Computed values

Crystal, Space group, System, Functional, Remark, Result, lab value
Y3Ge2S, Immm, -, r²SCAN, -, Vzz at the Ge nucleus 4.49 ×10²¹ V/m²; (Vxx − Vyy)/Vzz at the Ge site 0.56; absolute value of eQV_zz/h at the germanium nucleus 21.3 MHz; highest ν_NQR(Ge) 3.45 MHz; Vzz at the S nucleus 0.36 ×10²¹ V/m²; (Vxx − Vyy)/Vzz at the S site 0.24, -
BaPt₂BiSb (barium platinum bismuth antimonide), P2₁/m, -, r²SCAN+rVV10, -, calculated band gap including spin-orbit coupling 0.00 eV, -
CuAlSnSe₄ (copper aluminum tin selenide), I4̄, -, r²SCAN + spin-orbit coupling, -, VB split-off energy 0.17 eV; VB spin splitting 0.00 meV; coefficient α of the SOC-induced valence-band spin splitting 0.13 eV Å; spin splitting of the conduction band 0.00 meV; coefficient α of the linear-in-k spin splitting in the conduction band 0.18 eV Å, -
SmVO₄ (samarium vanadium oxide), I4₁/amd, hole-type charge carriers, r²SCAN + spin-orbit coupling, -, thermoelectric power (TEP) at 600 K with doping of 1e+18 per cubic centimetre 852 uV/K; thermoelectric power (TEP) at 600 K with doping of 1e+19 per cubic centimetre 653 uV/K; thermoelectric power (TEP) at 600 K with doping of 1e+20 per cubic centimetre 455 uV/K; thermoelectric power (TEP) at 600 K with doping of 1e+21 per cubic centimetre 260 uV/K, -
MnN (manganese nitride), Pmmn, "(1 0 1) surface plane, terminated by 3 Mn over 2 N", r²SCAN, -, work function 4.0 eV, -
TiNb₂O₇ (titanium niobium oxide), Cm, -, HSE, -, electronic dielectric constant 4.71; n 2.17; refractive index anisotropy (Δn) 0.084; below-gap reflectance 0.136; αel 17.7 Å³ per formula unit, "TiNb2O7 (alloy, C2/m): refractive index 2.37 (at 589 nm, spectroscopic ellipsometry)"
LaCoSb₂ (lanthanum cobalt antimonide), P4/nmm, -, r²SCAN, -, density of states at the Fermi energy 0.42 per eV per atom, -
NaCl-type CsF, -, (001) plane strained biaxially by +2.25%, r²SCAN, -, average volume per atom 28 Å^3/atom, unstrained CsF (Fm-3m): volume 27.11 Å³/atom (diffraction)
Mg₅ZnO₆ (magnesium zinc oxide), C2/m, zinc self-interstitial (Znᵢ), r²SCAN with HSE06 band edges, further charges may be stable, free-to-bound emission linewidth at 300 K (hole capture in charge state +1) 0.74 eV, -
cinnabar (HgS), P3221, -4.5% biaxial strain in the (10-10) plane, r²SCAN+D3(BJ), -, "E_strained − E_unstrained 16.52 meV/atom; average in-plane normal stress (+ tensile, − compressive) -2.598 GPa", -
W-Mo-Al compound W₃Mo₃Al₂, Pmm2, -, MACE-MPA-0 (machine-learned potential), -, lowest ω_opt(Γ) (< 0 if imaginary) 104.5 cm-1, -
Y6BiSe5, C2/m, -, r²SCAN+rVV10, -, "abs. cross section per particle volume (small sphere in water, 400–700 nm) 26 μm²/μm³; abs. cross section per particle volume (small sphere in water, 700–1350 nm) 14 μm²/μm³", -
C₁₆H₁₀I₂O₂, C2/c, -, r²SCAN+rVV10, -, ΔHf 0.0 eV atom⁻¹, -
Co9Ge4B2, I-42m, -, PBEsol+DMFT at 600 K with a fixed double counting, -, relative DMFT spectral weight of the magnetic ions at the poorer gap edge (taken as 0 for no gap or a gap set by a wide band) 0.00 %, -
KLiZnSe₂ (potassium lithium zinc selenide), I4̄m2, -, r²SCAN, -, average volume per atom 23 Å^3/atom, -
ScGe2SbSe2S3, Cm, -, r²SCAN, -, max. Γ phonon freq. (computed cell) 303.6 cm-1, -
CaIn₂Te₄ (calcium indium telluride), I422, -, r²SCAN+rVV10, -, stiffness coefficient c11 33.7 GPa; stiffness coefficient c12 30.3 GPa; stiffness coefficient c13 15.7 GPa; stiffness coefficient c33 78.7 GPa; stiffness coefficient c44 16.8 GPa; stiffness coefficient c66 16.8 GPa, -
Co-Ni-Pt compound Co₅Ni₅Pt₂, C2/m, -, r²SCAN, -, "Drude plasma frequency 5.54 eV; rms electron group velocity at EF 4.68 ×10⁵ m/s; figure of merit ρ0λ 9.77 ×10⁻¹⁶ Ω m²; minimum plasma frequency 5.26 eV; ωp,max 5.88 eV; figure of merit ρλ along the optimal transport axis 8.76 ×10⁻¹⁶ Ω m²", -
Sr₃Ga₂N₄ (strontium gallium nitride), C2/c, CB electrons, HSE06 + spin-orbit coupling, -, highest power factor normalised by the relaxation time at 900 K with a Seebeck coefficient of magnitude no less than 100 microvolts per K 10 ×10¹⁰ W/(m K² s), -
C₁₈H₁₂Cl₄, P2₁/c, -, r²SCAN+rVV10, -, ⟨q_Bader⟩(C) 0.01 e; ⟨q_Bader⟩(H) 0.07 e; ⟨q_Bader⟩(Cl) -0.25 e, -
Na₅NpSe₆ (sodium neptunium selenide), C2/m, -, HSE, -, calculated single-spin-channel band gap 3.12 eV, -
Y₅SnTe₄ (yttrium tin telluride), I4/m, (0 0 1) surface plane, r²SCAN, -, adsorption energy of intact NH₃ (r²SCAN) -1.04 eV, -
Cd2Hg2SeTe3, R-3m, -, optB88-vdW, doubtful, DOS near EF (about ±0.2 eV) 0.538 states/eV per atom, -
SrₓBa₁₋ₓTiO₃ (x = 0.381), Pm3̄m, random solid solution, r²SCAN, "The cell didn't keep the structure that is given, since the atoms of one kind of site moved 0.11 Å together, so its values are those of a distorted form", ΔHf -3.4 eV atom⁻¹, -
NbC contact on Si(111), -, -, r²SCAN with HSE06 band edges, this method failed its lab check, ΦBn 0.35 eV; ΦBp 0.77 eV, -
non-crystalline Hf₀.₆₈Lu₀.₃₂O₀.₇₄N₀.₇₄, -, -, r²SCAN+rVV10, a learned potential made the glass, glass-limit thermal conductivity at 300 K from Cahill's formula 0.82 W/m·K; Cahill-Pohl lower limit to the thermal conductivity at high T 0.90 W/m·K; compressional wave velocity 4.50 km/s; shear wave velocity 2.38 km/s, -
RbCuAu₂S₂ (rubidium copper gold sulfide), C2/m, -, r²SCAN+rVV10, -, E_above_hull 17 meV/atom; E_coh 3.64 eV atom⁻¹; calculated density 6.66 g/cm3; DFT+SOC formation energy -0.511 eV atom⁻¹, -
Gd-Ni compound GdNi₅, P6/mmm, -, r²SCAN, -, net magnetization 1.5 μB/atom, "saturation moment per atom 1.13 μB (CaCu5 type, saturation moment per rare earth ion, Ni non-magnetic)"
BiCuS (bismuth copper sulfide), P1, CB electrons, r²SCAN + spin-orbit coupling, "The undoped crystal's own electrons and holes change the coefficient by 10 μV/K or more up to 10²⁰ per cm³ at 300 K, up to 10²¹ at 600 K and up to 10²¹ at 900 K, and the second set's often at heavier doping and lower temperature too. Those values, of which some even have their sign reversed, hang on the overlap, and on giving electrons and holes the same relaxation time. r2SCAN can close a real gap. HSE06 gives these bands no gap", (S²σ/τ)_max at T = 300 K 2.0 ×10¹⁰ W/(m K² s); (S²σ/τ)_max at T = 600 K 6.0 ×10¹⁰ W/(m K² s); (S²σ/τ)_max at T = 900 K 8.3 ×10¹⁰ W/(m K² s), -
Cd₂Sn₂As₃P, C2, CB electrons, r²SCAN + spin-orbit coupling, "The undoped crystal's own electrons and holes change the coefficient by 10 μV/K or more up to 10¹⁸ per cm³ at 600 K and up to 10¹⁸ at 900 K, and the second set's often at heavier doping and lower temperature too. Those values hang on the gap, and on giving electrons and holes the same relaxation time. r2SCAN usually makes a gap too narrow. HSE06 gives these bands a gap of 0.50 eV", highest power factor normalised by the relaxation time at 600 K with a Seebeck coefficient of magnitude no less than 100 microvolts per K 1.6 ×10¹⁰ W/(m K² s); highest power factor normalised by the relaxation time at 900 K with a Seebeck coefficient of magnitude no less than 100 microvolts per K 3.3 ×10¹⁰ W/(m K² s), -
Cu-Ni-Al compound CuNiAl₁₂, R3̄, -1.5% strain applied along the [112̄0] axis, HSE, -, calculated VBM–CBM gap 0.0 eV, -
L10 PdCd, -, -, r²SCAN, -, real permittivity ε′ at 633 nm -6.5; imaginary part of the dielectric constant at a wavelength of 633 nm 10, -